Pb5S4Se (C2/m)
functional: DFT (r2SCAN)
mass per unit volume: 7.589 g/cm³
avg. NN distance r_NN: 2.986 angstrom
a: 14.10 angstrom
b lattice parameter: 4.253 angstrom
c lattice constant: 10.42 angstrom
angle β between the conventional lattice vectors a and c: 119.5 °

cubic Sr6Sn2ON (Fm-3m)
functional: r2SCAN+rVV10
zz component of the Sr electric-field-gradient tensor in its principal axis system: -13.1 ×10²¹ V/m²
strontium electric field gradient (EFG) asymmetry parameter: 0.00
abs(C_Q) for Sr: 96.9 MHz
highest pure quadrupole resonance frequency of strontium: 16.1 MHz
zz component of the Sn electric-field-gradient tensor in its principal axis system: 0.00 ×10²¹ V/m²
zz component of the O electric-field-gradient tensor in its principal axis system: 0.00 ×10²¹ V/m²

α′-Ga2S3 (Cc)
functional: DFT (r2SCAN)
average QTAIM charge of Ga: 1.31 e
average QTAIM charge of S: -0.87 e

CsAuNpTe3 (Cmcm)
functional: r2SCAN+rVV10
magnetic moment: 0.0 μB per atom

trigonal LiLaRuH6 (P3m1)
functional: DFT (r2SCAN)
cell volume per atom: 10 Å³/atom

triclinic Ho2CuGe4O12 (P-1)
functional: r2SCAN+U
onset of opposite-spin states below the top of the valence band: 0.17 eV
energy separation between the spin-up and spin-down conduction band minima: 1.11 eV

tetragonal Ba3SiO5 (I4/mcm), C_O defect, 16l Wyckoff site, x = 0.13, y = 0.63, z = 0.34
functional: r2SCAN with HSE06 band edges
E_c − ε(+1/0): 3.72 eV
ε(0/-1) − E_v: 2.37 eV
E_c − ε(0/-1): 2.65 eV

monoclinic C24H14N2O2Se2 (P21/c)
functional: DFT (LDA)
formation energy from the elements: 0.0 eV per atom

tetragonal K3O(NO2) (I4cm), (310)-oriented surface, K termination above K2O2 and, on the other side, O termination above K, O and 2 N
functional: DFT (r2SCAN)
average surface energy: 0.32 J m-2
mean direction-averaged surface stress (tensile positive): 0.2 N/m

amorphous silicon-oxygen (33.3 at.% Si and 66.7 at.% O), Al_Si defect, mean of the individual site values
functional: hybrid DFT (HSE06)
remark: this method failed its lab check; a learned potential made the glass; HSE06 spreads holes too much in silica
ε(0/-1) − E_v: 1.84 eV
E_c − ε(0/-1): 5.65 eV

monoclinic RbEuTe2O8 (C2/c), Mössbauer hyperfine parameters of 151Eu
functional: DFT (r2SCAN)
δ(Eu) relative to EuF3: 1.2 mm/s

monoclinic Ag2GeS3 (Cc)
functional: TPSSh
calculated bandgap: 1.3 eV
observed: Ag2GeS3 (Cmc21): band gap = 1.98 eV (optical absorption edge)

tetragonal Pb4ZrTi3O12 (I4mm), N_O defect, Wyckoff position 8d at (0.25, 0, 0.82), chemical potential limit that minimizes the defect formation energy
functional: r2SCAN with HSE06 band edges
E_form at the VBM (q = +1): 2.82 eV
E_form at the VBM (q = 0): 3.46 eV
E_form at the VBM (q = -1): 4.18 eV

γ-CuBr (F-43m)
functional: BLYP
a: 5.872 angstrom
observed: a = 5.68 Å (cubic)

tetragonal CuInSiS4 (I-4), P_Si defect
functional: hybrid DFT (HSE06)
ε(+1/-1) − E_v: 2.23 eV
E_c − ε(+1/-1): 0.49 eV

Pm-3m YMg(110) on Pnma YAlO3(001)
functional: r2SCAN+rVV10
remark: this method failed a lab check: work of separation
separation work: 2.39 J m-2

La3Ni2Au (P4/mmm), on the lattice of Y3Ni2Au
functional: hybrid DFT (HSE06)
frequency of the lowest Γ-point optical mode (negative values denote imaginary frequencies): 13.42 1/cm

NiO2 (P63mc), sheet, 1 layer
functional: r2SCAN+rVV10
cleaving energy: 0.4 J m-2

rhombohedral TlSrSCl (R3m)
functional: r2SCAN+SOC
valence-band spin splitting Δ_v: 0.00 meV
CB spin splitting: 200 meV
CB spin-splitting coefficient α: 0.63 eV Å

Ba3Sc(CO3)F7 (Cmcm), O vacancy, site 8g at 0.1 0.59 0.25
functional: r2SCAN with HSE06 band edges
remark: further charges may be stable
number of unpaired electrons in the +2 charge state: 0.00
number of unpaired electrons in the +1 charge state: 1
number of unpaired electrons in the 0 charge state: 0.00
number of unpaired electrons in the -1 charge state: 1
number of unpaired electrons in the -2 charge state: 0.00

orthorhombic TbSnGe (Cmcm), Vac_Sn^{0} defect, Sn-rich
functional: DFT (r2SCAN)
formation energy before geometry optimization: 1.22 eV

rhombohedral SrZrN2 (R-3m)
functional: hybrid DFT (HSE06)
magnetic moment: 0.0 μB per atom

cubic TaNbMo2 (Fm-3m)
functional: DFT (r2SCAN)
rigidity modulus: 78.7 GPa
Young's modulus E: 212 GPa
Poisson's ratio: 0.35
mass per unit volume: 11.6 g/cm³
bulk modulus B: 235 GPa
A_U: 0.67

Mg5TiPt6 (Immm)
functional: DFT (r2SCAN)
rigidity modulus: 67.1 GPa
Young's modulus E: 174 GPa
Poisson's ratio: 0.30
mass per unit volume: 12 g/cm³
bulk modulus B: 146 GPa
A_U: 0.59

tetragonal TbFe4Al9Si6 (P42/nmc)
functional: DFT (r2SCAN)
Fe–Si nearest-neighbor distance: 2.29 angstrom
Fe–Al nearest-neighbor distance: 2.42 angstrom
Tb–Al nearest-neighbor distance: 2.97 angstrom

monoclinic SrHg2Cl6 (C2/m)
functional: r2SCAN+rVV10
monolayer electron affinity: 5.00 eV
monolayer thickness excluding van der Waals radii: 5.93 angstrom
d_interlayer (bulk): 8.65 angstrom
shortest interatomic distance between layers: 3.28 angstrom

orthorhombic YNi5Zn7 (Imm2)
functional: DFT (r2SCAN)
incompressibility: 132 GPa

tetragonal Hf2FeCu(110) (P4/mmm), 8.8 Å thick layer
functional: hybrid DFT (HSE06)
calculated bandgap: 0.0 eV

monoclinic Pb8Se3S3 (C2/m)
functional: DFT (r2SCAN)
near-Fermi-level density of states (DOS, window half-width ≈ 0.4 eV): 0.356 states/eV per atom

monoclinic C4H16CaCl2N8O4 (P21/c)
functional: r2SCAN+rVV10
electron DOS effective mass: 0.99 m0
effective conduction band density of states (300 K): 2.5e+19 cm^-3
energy separation to the next conduction band: 0.13 eV
effective hole mass: 7.0 m0
DOS effective mass m*_DOS (holes): 7.8 m0
N_v at 300 K: 5.5e+20 cm^-3

AgGaTeSe (Cc), (110) surface, ending in Te over Ga, from the bulk band edges
functional: hybrid DFT (HSE06)
conduction band minimum below the vacuum level: 4.3 eV

hexagonal Ta7Ru6B8 (P6/m), B_i migration, path: the easiest
functional: r2SCAN on a learned potential's paths
E_mig: 0.48 eV